Computed values

Formula; Symmetry; System; Theory; Result; experiment
Au2AgTa; P4/mmm; -; r²SCAN; "real dielectric function ε1(633 nm) -11; absorptive part ε2 of the complex permittivity for 633 nm light 15"; -
KAgAsCl6; C2; -; GGA-PBEsol; "modulus of rigidity (Hill average) 4.65 GPa; E_Hill 12.45 GPa; ν_VRH 0.337; isotropic aggregate VP 2.601 km s⁻¹; isotropic aggregate VS 1.289 km s⁻¹; θD from the mean sound velocity 140.8 K"; -
LaRu2Sb2; I4/mmm; -; r²SCAN; "modulus of the ruthenium nuclear quadrupole coupling e²Qq/h 23.7 MHz; Ru NQR frequency ν_NQR (highest line) 7.11 MHz; main component Vzz of the EFG tensor at Sb 16.2 ×10²¹ V/m²; Sb quadrupolar asymmetry parameter ηQ 0.00; modulus of the antimony nuclear quadrupole coupling e²Qq/h 213 MHz; Sb NQR frequency ν_NQR (highest line) 63.9 MHz"; -
PdCs2As2; Cmcm; -; HSE; "calculated Eg^dir 1.78 eV; calculated band gap with SOC 1.40 eV"; -
body-centered cubic elemental tin; -; P = 4.5 GPa; MACE-MPA-0 (machine-learned potential); volume 25.4 Å3/atom; Sn (I41/amd) at ambient pressure: volume = 27.06 Å³/atom (298 K, diffraction)
GaOCl (gallium oxide chloride); Pmmn; -; r2SCAN+rVV10; "monolayer thickness between outermost atomic centers 5.16 angstrom; strain ε of the layer when freed from the bulk 0.0 %; centre-to-centre layer separation in the crystal 7.87 angstrom; minimum interatomic separation between neighbouring layers 3.67 angstrom"; -
K2Sn(BO3)2; R-3m; -; r²SCAN; E_f -2.30 eV atom⁻¹; -
GaInSSe; P3m1; (0001) in-plane biaxial strain of -0.75%; r2SCAN+D3(BJ); calculated bandgap energy 1.12 eV; -
Fe(SeO4)F; P-1; at 300 K; r2SCAN+U; "cubic force at classical thermal amplitudes (% of harmonic) 16; percentage contribution of four-phonon processes to the scattering of heat-carrying phonons 18; coherences' conductivity κC as a percentage of total lattice thermal conductivity 10"; -
sudburyite (palladium monoantimonide); P63/mmc; 121Sb Mössbauer spectroscopy; r²SCAN; "antimony isomer shift referenced to InSb -0.74 mm/s; antimony nuclear quadrupole coupling e²Qq -2.26 mm/s; main component Vzz of the EFG tensor at Sb 5.16 ×10²¹ V/m²; Sb quadrupolar asymmetry parameter ηQ 0.00"; -
Ir2Si3Te3; R-3; light: 520, lifetime: 1, gap: HSE06, bands: semilocal; AMSET (on r2SCAN's bands); "μn in the cell 76.6 cm²/Vs; μp in the cell 560.7 cm²/Vs"; -
Zr3Ge2; P4/mbm; (100) surface; r2SCAN+rVV10; workfunction 3.70 eV; -
rhombohedral RhF3 (01-12)/rhombohedral LaAlO3 (0001) interface; -; -; r2SCAN+rVV10; "W_sep 2.03 J/m2; shortest interatomic distance across the interface 1.91 angstrom; interfacial dipole energy 2.09 eV"; -
K4O2Br3; C2/c; -; r2SCAN+rVV10 shifted to the HSE06 gap; "refractive index at 589 nm at 29° to the c axis 1.55; refractive index for 589 nm light polarised parallel to the b-axis 1.56; n(589 nm) at 32° from the a axis 1.58"; -
Zn2K2TeO6; C2/m; -; r²SCAN; "n(Te 5p) per atom summed over filled states 1.3; normalized first moment of the occupied Te 5p projected density of states about the VBM -5.24 eV; n(O 2p) per atom summed over filled states 5.2; normalized first moment of the occupied O 2p projected density of states about the VBM -2.49 eV"; -
SrSnAs2O8; C2/m; -; r²SCAN; "me* along b 0.37 m_0; effective mass of electrons at an angle of 6° to the normal of the (100) plane 0.50 m_0; electron effective mass in a direction tilted 6 degrees from the c axis 0.57 m_0"; -
Cr3MnNi12; P4/mmm; -; r²SCAN; "mean Bader effective charge QB of Cr 0.84 e; mean Bader effective charge QB of Mn 0.68 e; mean Bader effective charge QB of Ni -0.27 e"; -
Ni4Mg5Y9; P4/mmm; -; r²SCAN; "reflectance at a wavelength of 450 nm 51 %; reflectance at a wavelength of 550 nm 48 %; reflectance at a wavelength of 633 nm 52 %; reflectance at a wavelength of 650 nm 52 %"; -
GdNi2B2; I4/mmm; (001) surface; r²SCAN; surface energy σ 1.83 J/m2; -
TaRaNaSe4; P21/m; -; r2SCAN+rVV10; "mean Bader effective charge QB of Na 0.88 e; mean Bader effective charge QB of Ra 1.53 e; mean Bader effective charge QB of Ta 1.81 e; mean Bader effective charge QB of Se -1.06 e"; -
Pt2Li; Fd-3m; -; r²SCAN; "perceptual lightness L* 89; a* value -1; CIELAB yellow-blue coordinate b* 6; CIE 1976 a,b chroma 6"; -
InAu3Sc4; R-3m; (10-10) in-plane biaxial strain of +2%; GGA-PBEsol; lowest zone-center optical phonon frequency (negative if imaginary) 12.77 cm^-1; -
Cu2B2S3Se; Pc; +3% axial strain in the [100] direction; r²SCAN; "first-shell S bond distance (max.) 1.990 angstrom; average strain perpendicular to the loading direction -0.716 %"; -
Al4InAsSb4; R3m; -; PET-OMat-S (machine-learned potential); lowest zone-center optical phonon frequency (negative if imaginary) 30.67 cm^-1; -